{"compound": "lanthanum diselenide", "space_group": "I4/mmm, no. 139", "lab value": "LaSe2 (P21/c): band gap = 1.06 eV (film, optical transmission)", "method": "r2SCAN+rVV10", "calculated band gap [eV]": 0.0}
{"compound": "RuIn₃", "space_group": "P4₂/mnm, no. 136", "system": "-1% (110) biaxial strain", "method": "HSE03", "calculated band gap [eV]": 0.4}
{"compound": "NaCoGe2O6", "space_group": "Cm", "method": "HSE06", "calculated band gap [eV]": 5.0}
{"compound": "Tl₂ZnF₄", "space_group": "I4/mmm, no. 139", "system": "lattice parameters set to K₂ZnF₄ values", "method": "HSE06", "calculated band gap [eV]": 4.6}
{"compound": "TiPtNiZn", "space_group": "I-4m2, no. 119", "method": "mBEEF", "calculated band gap [eV]": 0.0}
{"compound": "Ag₂HgGeSe₃S", "space_group": "P1, no. 1", "method": "r2SCANh", "calculated band gap [eV]": 1.2}
{"compound": "K₆MnS₄", "space_group": "P6₃mc, no. 186", "method": "HSE06", "calculated band gap [eV]": 2.8}
{"compound": "MgHg₄SeTe₄", "space_group": "Imm2, no. 44", "system": "P = 4 GPa", "method": "HSE06", "calculated band gap [eV]": 0.6}
{"compound": "BaAg₂GeS₄ (010)", "space_group": "I222, no. 23", "system": "10.3 Å thin film", "lab value": "bulk BaAg2GeS4 (tetragonal, I-42m): band gap = 2.12 eV", "method": "HSE06", "calculated band gap [eV]": 2.3}
{"compound": "MgCu₂SnSe₃Te", "space_group": "Cm, no. 8", "method": "N12", "remark": "doubtful: the gap is so narrow that the bands may be crossed or inverted", "calculated band gap [eV]": 0.1}
{"compound": "Pb₃GeSe₄", "space_group": "R-3m, no. 166", "system": "lattice parameters set to Pb₃SnSe₄ values", "method": "mBJ", "calculated band gap [eV]": 0.8}
{"compound": "KAg₂ZrF₈", "space_group": "P-1, no. 2", "method": "HSE06", "calculated band gap [eV]": 1.2}
{"compound": "europium disilicide", "space_group": "I4₁/amd, no. 141", "method": "PBEsol+SOC", "calculated band gap [eV]": 0.0}
{"compound": "Ta₃Ru", "space_group": "Fm-3m, no. 225", "method": "HSE06", "calculated band gap [eV]": 0.0}
{"compound": "GaSn₂Bi", "space_group": "I-42d, no. 122", "method": "r2SCAN+rVV10", "calculated band gap [eV]": 0.0}
{"compound": "CsNaAg₂Se₂", "space_group": "P-3m1, no. 164", "method": "HSE06", "calculated band gap [eV]": 1.1}